DFT results

With HSE06 hybrid DFT, we obtain for InTi3 in I4/mmm (remark: without LO-TO splitting) a maximum zone-center phonon frequency (no LO-TO splitting) of 283 cm⁻¹.

With r2SCAN+rVV10, we obtain for rock-salt MnS (remark: without LO-TO splitting) a maximum zone-center phonon frequency (no LO-TO splitting) of 186 cm⁻¹. In the lab, it shows a highest zone-centre phonon of 185 cm⁻¹ (rock salt, infrared reflectance).

Calculations on La6Sb3Se2S in C2/m (-3% [010] uniaxial strain) with r2SCAN meta-GGA (remark: without LO-TO splitting) yield a maximum zone-center phonon frequency (no LO-TO splitting) of 199 cm⁻¹.

Calculations on PtHfBa2O6 in Fm-3m with PET-OMat-S (machine-learned potential) (remark: without LO-TO splitting) yield a maximum zone-center phonon frequency (no LO-TO splitting) of 748 cm⁻¹.

Calculations on In3ZrHf2Mg6 in C2/m (under 6 GPa) with DFT (PBEsol) (remark: without LO-TO splitting) yield a maximum zone-center phonon frequency (no LO-TO splitting) of 321 cm⁻¹.

With vdW-DF3-opt1, we obtain for PtSr2H4 in I4/mmm (remark: without LO-TO splitting) a maximum zone-center phonon frequency (no LO-TO splitting) of 1988 cm⁻¹.

With r2SCAN meta-GGA, we obtain for AlV3 in P4/mmm ((100) in-plane biaxial strain of -1.6%) (remark: without LO-TO splitting) a maximum zone-center phonon frequency (no LO-TO splitting) of 349 cm⁻¹.

With MACE-MPA-0 (machine-learned potential), we obtain for AgLaBaS3 in Cmcm (remark: without LO-TO splitting) a maximum zone-center phonon frequency (no LO-TO splitting) of 253 cm⁻¹.